Simulation summary

1. K4Fe3F12 [R-3m]: DFT (PBE) volume 14.8 Å³ per atom [expt.: volume 14.18 Å³/atom (296 K, diffraction)]
2. BaPbSO6 [F-43m]: MACE-MPA-0 (machine-learned potential) volume 16.8 Å³ per atom
3. Co2ZrSb [Fm-3m]: r2SCAN meta-GGA volume 15.5 Å³ per atom
4. GeSi5C5Sn [R3]: DFT (PBEsol) volume 12.9 Å³ per atom
5. CdSi4P4Cl2 [P-3m1]: r²SCAN+rVV10 volume 21.6 Å³ per atom
6. GaAlAs2 [P3m1], at 4 GPa: GFN1-xTB (tight binding) volume 21.6 Å³ per atom
7. Cu3Au-type PtCu3, P = 12 GPa: r2SCAN meta-GGA volume 11.8 Å³ per atom
8. double perovskite Ba2InNbO6: DFT (PBEsol) volume 14.1 Å³ per atom
9. rhombohedral LaAlO3 [R-3c], P = 3 GPa: PET-OMAD-S (machine-learned potential) volume 10.8 Å³ per atom [expt.: LaAlO3 (R-3c) at ambient pressure: volume 10.85 Å³/atom (diffraction)]
10. K2NaMnCl6 [P21/c]: r²SCAN+U volume 25.7 Å³ per atom
11. KCuF4 [Immm]: r2SCAN meta-GGA volume 15.5 Å³ per atom
12. L12 ScAl3 [Pm-3m], at 15 GPa: DFT (PBEsol) volume 14.9 Å³ per atom
13. IrPd [P4/mmm]: PET-OMAD-S (machine-learned potential) volume 14.2 Å³ per atom
14. Mg3Zn3N4 [P3m1]: HSE06 hybrid DFT volume 12.0 Å³ per atom
15. fcc Ir [Fm-3m], biaxially strained by -1.5% in the (001) plane: DFT (PBEsol) volume 13.8 Å³ per atom [expt.: unstrained Ir (Fm-3m): volume 14.15 Å³/atom (diffraction)]
16. face-centered cubic Pt: DFT (PBEsol) volume 15.0 Å³ per atom [expt.: volume 15.08 Å³/atom (diffraction)]
17. NbFe4Al5 [Amm2]: DFT (PBEsol) volume 12.6 Å³ per atom
18. antifluorite Rb2Se [Fm-3m]: r2SCAN meta-GGA volume 43.5 Å³ per atom [expt.: volume 42.97 Å³/atom (diffraction)]
19. full-Heusler Ru2TiSi: r²SCAN+rVV10 volume 13.2 Å³ per atom
20. CdSi4P4Te [P2_1/m]: r²SCAN+rVV10 volume 24.0 Å³ per atom
21. Ta2NbN3 [R32]: MACE-MPA-0 (machine-learned potential) volume 10.9 Å³ per atom
22. PbSnSe2 [R-3m]: r2SCAN meta-GGA volume 28.2 Å³ per atom
23. CaNb2B6 [P6/mmm]: r2SCAN meta-GGA volume 10.0 Å³ per atom
24. Heusler TiCu2In [Fm-3m]: r2SCAN meta-GGA volume 14.9 Å³ per atom [expt.: volume 15.05 Å³/atom (diffraction)]